Compound & Symmetry & Theory & Remark & Result \\
\hline
KGaAl2Br8 & R-3 & r2SCAN + SOC & - & VB spin splitting 0.00 meV; VB spin-splitting coefficient α 0.00 eV Å; conduction-band spin splitting 0.00 meV; linear spin-splitting coefficient of the conduction band 0.00 eV Å \\
A-site-ordered perovskite Fe4Cu3TbO12 & - & r2SCAN+U & 4f levels left out & ΔE$_{hull}$ 41 meV/atom; ρ 6.35 g/cm^3; net magnetisation without the 4f contribution 0.00 μB per formula unit \\
LiSrAlN$_{2}$ & P2$_{1}$/c, monoclinic & an estimate of Ce³⁺'s light (PBEsol ΔSCF and a learned potential's force constants) & - & estimated Stokes shift for trivalent cerium 0.22 eV; predicted full width at half maximum of each of the two Ce³⁺ emission sub-bands at 300 K 197 meV \\
Cs3LaCe2Te6 & C2/m & r2SCAN+rVV10 & - & m$_{e}$*[010] 17 m₀; electron m* (∥ a) 17 m₀ \\
cubic Ir(110)/hexagonal WC(10$\bar{1}$0) stack & - & r2SCAN+rVV10 & - & work of separation per unit area 5.63 J m⁻²; shortest interatomic distance across the interface 1.96 Å; Φ(Ir) − Φ(WC) -0.566 eV \\
W$_{2}$TaVC$_{2}$ & Cm, monoclinic & DFT-PBEsol & - & electronic density of states near the Fermi level (within about 0.2 eV) 0.592 states/eV per atom; VRH shear modulus G 92.67 GPa; modulus of elasticity (Hill average) 250.6 GPa; isotropically averaged Drude plasma energy 4.880 eV; directionally averaged resistivity–mean free path product 9.553 10⁻¹⁶ Ω m²; Poisson's ratio (Voigt–Reuss–Hill average) 0.352 \\
Y$_{3}$PBi$_{2}$ & P$\bar{3}$m1, trigonal & DFT (r2SCAN) & - & average volume per atom 28.4 A^3/atom \\
amorphous Al$_{0.78}$Si$_{0.22}$O$_{0.644}$N$_{0.644}$ & - & r2SCAN+rVV10 & a learned potential made the glass & minimum thermal conductivity κ$_{min}$ at 300 K from the Cahill model 1.5 W/m-K; Cahill-Pohl minimum thermal conductivity at high temperature 2.2 W/m-K; longitudinal wave velocity 8.96 km/s; S-wave velocity 5.09 km/s \\
monoclinic As$_{2}$Te$_{3}$(100) deposited on hexagonal ZnO(10$\bar{1}$0) & - & r2SCAN+rVV10 with HSE06 band edges & - & band offset VBM(As$_{2}$Te$_{3}$) − VBM(ZnO) 1.50 eV; band offset CBM(As$_{2}$Te$_{3}$) − CBM(ZnO) -0.36 eV \\
Sc$_{3}$TlO & Pm$\bar{3}$m, cubic & r2SCAN+rVV10 & - & ρ 6.84 g/cm^3; formation energy with respect to competing phases -24 meV/atom; cohesive energy 5.15 eV per atom; density of states at the Fermi level 0.60 per eV per atom \\
Nd$_{2}$NiMnO$_{6}$ double perovskite & - & hybrid DFT (HSE06) & 4f levels left out & calculated direct gap E$_{g}$^dir 3.36 eV \\
HfZr$_{2}$N$_{4}$ & Pnma, orthorhombic & r2SCANh & - & E$_{f}$ -1.80 eV per atom \\